First-principles data

| compound | symmetry | system | functional | remark | result | expt. |
|---|---|---|---|---|---|---|
| TaV2N3 | P4/mmm | - | GGA-PBEsol | - | bulk modulus 288 GPa | - |
| KCe2Te6 | Amm2 | - | r2SCAN+rVV10 | - | nearest neighbours (Te–Te) 2.92 Å; nearest neighbours (Ce–Te) 3.11 Å; nearest neighbours (K–Te) 3.55 Å | - |
| Rb2Li2SnO4 | C2/m | - | r²SCAN | - | volume 13.6 Å³ per atom | - |
| SrCa2WN4 | Pmn21 | at 300 K | r²SCAN | - | frequency below which heat is carried in 100 nm grains (50%) 69 cm-1; frequency below which heat is carried in 100 nm grains (90%) 177 cm-1 | - |
| Pt2Pd2Ni5 | C2/m | (100) surface, 20.8 Å film | GGA-PBEsol | - | work function 4.86 eV | - |
| BaCa2In6O12 | P-6 | - | r²SCAN | - | electronic permittivity 4.23; ionic permittivity 11.6; refractive index 2.06; birefringence 0.028; reflectance below the gap 0.120; electronic polarisability 34.2 Å³ per formula unit | - |
| Cs3As5O9 | P31m | - | r²SCAN | signs depend on the cell's orientation | second-harmonic coefficient (d33) -1.24 pm/V; second-harmonic coefficient (d31) 1.12 pm/V; second-harmonic coefficient (d11) -0.76 pm/V | - |
| γ-PbGe4O9 | - | neutral Ge vacancy (V_Ge) (site 1 of 3), 28-atom cell, from the pure elements | r2SCAN+rVV10 | - | formation energy 12.09 eV | - |
| MgCdSe2 | Cm | - | r2SCAN+rVV10 | - | mean electron effective mass 0.18 electron masses | - |
| film of VNi3 (101) on hexagonal ZnS (10-10) [4H polytype] | - | - | r2SCAN+rVV10 | - | shortest distance across 2.16 Å; interface dipole 0.27 eV | - |
| YIrP | P213 | - | r²SCAN | - | states at the Fermi level per eV per atom of its element (Y 4d) 0.22; states at the Fermi level per eV per atom of its element (Ir 5d) 0.16; states at the Fermi level per eV per atom of its element (P 3p) 0.081 | - |
| InAlBP3 | Pmn2_1 | - | optPBE-vdW | - | mean electron effective mass 0.38 electron masses | - |
| C15H14N2OSe | P-1 | - | HSE | - | calculated least direct gap 2.64 eV; calculated band gap with spin-orbit coupling 2.56 eV | - |
| Si0.25Ge0.75/Ge0.875Sn0.125 on Ge(001) | - | - | HSE06 with spin–orbit coupling | - | hole barrier from the first layer into the second -0.405 eV; calculated first layer's gap 0.788 eV | - |
| Rb2AuBi | Cmcm | - | r2SCAN+rVV10 shifted to the HSE06 gap | - | calculated onset above band gap 0.41 eV; onset of direct absorption at 10 per μm 2.12 eV; direct absorption at 589 nm 6.8 per μm; efficiency of an ideal solar cell 0.5 μm thick by direct absorption 21.0 % | - |
| La8NSe4S3 | R-3m | - | r2SCAN+rVV10 | - | states at the Fermi level per eV per atom of its element (La 5d) 0.66; states at the Fermi level per eV per atom of its element (La 4f) 0.14; states at the Fermi level per eV per atom of its element (N 2p) 0.052; states at the Fermi level per eV per atom of its element (Se 4p) 0.073; states at the Fermi level per eV per atom of its element (S 3p) 0.041 | - |
| HfWV2C4 | C2/m | - | PET-OMat-S (machine-learned potential) | - | volume 10.2 Å³ per atom | - |
| Fe2TiIn | P4/mmm | - | r²SCAN | - | field gradient Vzz (Fe) -3.53 ×10²¹ V/m²; field gradient's asymmetry (Fe) 0.11; field gradient Vzz (Ti) -1.79 ×10²¹ V/m²; field gradient's asymmetry (Ti) 0.00; quadrupole coupling size (Ti) 10.7 MHz; highest NQR line (Ti) 2.29 MHz | - |
| anosovite-type Ta3N5 | - | - | PET-OMAD-S (machine-learned potential) | - | volume 12.7 Å³ per atom | volume = 12.73 Å³/atom (diffraction) |
| Sr3Ni4Cu2P6 | Immm | - | r²SCAN | - | absorption of a small sphere in water (400 to 700 nm) 27 μm²/μm³; absorption of a small sphere in water (700 to 1350 nm) 10 μm²/μm³ | - |
| La2SbAs | R-3m | - | HSE | - | calculated band gap 0.00 eV | - |
| KHgAs | P63/mmc | electrons | r2SCAN with spin–orbit coupling | The undoped crystal's own electrons and holes change the coefficient by 10 μV/K or more up to 10¹⁹ per cm³ at 300 K, up to 10¹⁹ at 600 K and up to 10²⁰ at 900 K, and the second set's often at heavier doping and lower temperature too. Those values hang on the gap, and on giving electrons and holes the same relaxation time. r2SCAN usually makes a gap too narrow | Seebeck coefficient at 300 K (doping 1e+18 per cm³) -83 μV/K; Seebeck coefficient at 300 K (doping 1e+19 per cm³) -113 μV/K; Seebeck coefficient at 300 K (doping 1e+20 per cm³) -53 μV/K | - |
| Ba2Ga6O11 | Pnnm | K on Ba's site, site 4g at 0.03 0.15 0 | r2SCAN with HSE06 band edges | further charges may be stable | emission width at 300 K (electron capture at charge 0) 0.68 eV | - |
| La4NiIr2 | C2/m | - | r²SCAN | - | width of hyperbolic range 0.00 eV; mean interband ε2 from 800 to 2500 nm 30 | - |
| Cs2AlVTe4 | C2 | - | PBEsol+DMFT | - | largest lasting moment of a d shell in the paramagnet 2.173 μB; largest instantaneous moment of a d shell 2.483 μB | - |
| Sm2As4O9 | P-1 | - | r2SCAN shifted to the HSE06 gap | - | refractive index at 589 nm (at 24° from c) 1.94; refractive index at 589 nm (at 35° from a) 1.99; refractive index at 589 nm (at 16° from b) 2.01 | - |
| MgTiCu2 | Fm-3m | - | revTPSS | - | density of states within about 0.2 eV of the Fermi level 0.567 states/eV per atom; mean Fermi velocity 3.898 10⁵ m/s | - |
| Os2Si3 | Pbcn | - | revPBE | - | formation energy -0.42 eV per atom | formation enthalpy = -49.5 kcal/mol (298 K) |
| GaP (100) on top of Sb2Se3 (100) | - | - | r2SCAN+rVV10 with HSE06 band edges | - | valence offset (film less substrate) -0.411 eV; conduction offset (film less substrate) 0.460 eV | - |
| AgPO3 | P2_1/c | - | r²SCAN | - | bulk over shear modulus 1.66; longitudinal sound speed 3.06 km/s; transverse sound speed 1.77 km/s; mean sound speed 1.96 km/s; Debye temperature 247 K; minimum lattice thermal conductivity 0.66 W/(m K) | - |
| M-DyTaO4 | - | - | HSE | - | lattice thermal conductivity along a at 300 K by the Boltzmann equation in HSE06 6.68 W/(m K); lattice thermal conductivity along b at 300 K by the Boltzmann equation in HSE06 4.24 W/(m K); lattice thermal conductivity along c at 300 K by the Boltzmann equation in HSE06 6.57 W/(m K); free path beyond which half of the heat is carried at 300 K by the Boltzmann equation in HSE06 21.7 nm; mean lattice thermal conductivity with one isotope of each element at 300 K by the Boltzmann equation in HSE06 5.67 W/(m K); share of the heat-carrying phonons' scattering that is by four-phonon collisions at 300 K by the Boltzmann equation in HSE06 5.3 % | - |
| NaBrO3 | P2_13 | - | revPBE+D3 | - | elastic constant C33 55.7 GPa; elastic constant C44 15.2 GPa; elastic constant C66 15.2 GPa | C44 = 15.1 GPa (298 K, ultrasonic pulse superposition) |